DFT results

Q: What does rSCAN give for tetragonal Zr3Pd4Sb2As2 in I-42m, No. 121 (remark: doubtful: it includes the strain energy of another functional's geometry)?
A: The formation energy per atom is -0.80 eV/atom.

Task: estimate the SevenNet-0 (machine-learned potential) result for tetragonal Sr4Cd4SiGe3 in I4mm, No. 107.
Answer: formation energy per atom -0.44 eV/atom

Q: What does DFT (r2SCAN) give for monoclinic Li2Th(AsO4)2 in P21/c, No. 14?
A: The formation energy per atom is -2.31 eV/atom.

Task: estimate the DFT (r2SCAN) result for a random alloy of GaP0.5As0.5 in P63mc.
Answer: formation energy per atom -0.47 eV/atom

Task: estimate the hybrid DFT (HSE06) result for monoclinic Ti2TaSi4Ge2 in C2, No. 5.
Answer: formation energy per atom -0.50 eV/atom

Q: What does DFT (r2SCAN) give for monoclinic bismuth magnesium titanate (Bi2MgTiO6) in P21/c, No. 14?
A: The formation energy per atom is -2.23 eV/atom.

Q: What does DFT (r2SCAN) give for MgCoAl4 in Cmcm?
A: The formation energy per atom is -0.17 eV/atom.

Task: estimate the DFT (r2SCAN) result for rhombohedral PbB2HfO6 in R-3, No. 148.
Answer: formation energy per atom -2.79 eV/atom

Task: estimate the DFT (r2SCAN) result for tetragonal CsSc4N2Te3 in P4/mmm, No. 123.
Answer: formation energy per atom -1.47 eV/atom

Q: What does DFT (r2SCAN) give for Sr2Ir3AgSn4 in P-4m2?
A: The formation energy per atom is -0.46 eV/atom.

Q: What does DFT (PBEsol) give for tetragonal VZnGa2 in I-4m2, No. 119?
A: The formation energy per atom is -0.16 eV/atom.

Q: What does DFT (r2SCAN) give for monoclinic GdIn2O4 in P21/m, No. 11?
A: The formation energy per atom is -2.38 eV/atom.

Task: estimate the RPA@r2SCAN result for rhombohedral Li3MoO3Cl3 in R3, No. 146.
Answer: formation energy per atom -1.89 eV/atom

Q: What does DFT (r2SCAN) give for monoclinic Mg2Si3O8 in C2/m, No. 12?
A: The formation energy per atom is -2.93 eV/atom.

Q: What does r2SCAN+rVV10 give for monoclinic CaAgCl3 in C2/m, No. 12?
A: The formation energy per atom is -1.92 eV/atom.

Task: estimate the DFT (r2SCAN) result for orthorhombic ZrZn2Ga3 in Cmmm, No. 65.
Answer: formation energy per atom -0.29 eV/atom

Task: estimate the RPA@r2SCAN result for HfPtS3Te in P3m1.
Answer: formation energy per atom -1.09 eV/atom

Task: estimate the r2SCAN+rVV10 result for monoclinic LaCu3Sb2 in C2/m, No. 12 (non-spin-polarized).
Answer: formation energy per atom -0.45 eV/atom

Task: estimate the DFT (r2SCAN) result for rhombohedral Hf2Mo3Cr in R-3m, No. 166.
Answer: formation energy per atom -0.09 eV/atom

Task: estimate the mBEEF result for tetragonal In4NPAs2 in P-42m, No. 111.
Answer: formation energy per atom -0.11 eV/atom

Q: What does MACE-MPA-0 (machine-learned potential) give for TiNH in F-43m?
A: The formation energy per atom is -1.05 eV/atom.

Task: estimate the r2SCAN+rVV10 result for orthorhombic Sr4SeTeS2 in Cmmm, No. 65.
Answer: formation energy per atom -2.32 eV/atom

Task: estimate the r2SCAN+rVV10 result for monoclinic Ga2TiS5 in C2/m, No. 12.
Answer: formation energy per atom -1.02 eV/atom

Task: estimate the DFT (r2SCAN) result for cubic HfWMn4 in F-43m, No. 216.
Answer: formation energy per atom 0.18 eV/atom

Q: What does SevenNet-0 (machine-learned potential) give for tetragonal LiCa2RuO6 in I4/m, No. 87?
A: The formation energy per atom is -1.90 eV/atom.

Task: estimate the r2SCAN+U result for NaYNiWO6 in P21.
Answer: formation energy per atom -2.53 eV/atom

Q: What does DFT (r2SCAN) give for orthorhombic bismuth oxysulfide (Bi2O2S) in Pnnm, No. 58?
A: The formation energy per atom is -1.04 eV/atom.

In the lab, LiNO3 (R-3c) shows a formation enthalpy of -482.9 kJ/mol (298.15 K, National Bureau of Standards evaluation of thermochemical measurements).
Task: estimate the MS2 result for LiNO3 in R-3c.
Answer: formation energy per atom -0.95 eV/atom

Q: What does SCAN give for cubic Au2CoSn in F-43m, No. 216 (remark: doubtful: it includes the strain energy of another functional's geometry)?
A: The formation energy per atom is 0.07 eV/atom.

Q: What does DFT (r2SCAN) give for monoclinic Sc5Se6 in C2/m, No. 12?
A: The formation energy per atom is -1.94 eV/atom.

Q: What does DFT (r2SCAN) give for trigonal BaPdPt2Si2 in P-3m1, No. 164?
A: The formation energy per atom is -0.87 eV/atom.

Task: estimate the DFT (r2SCAN) result for cubic RuTeSe in P213, No. 198.
Answer: formation energy per atom -0.45 eV/atom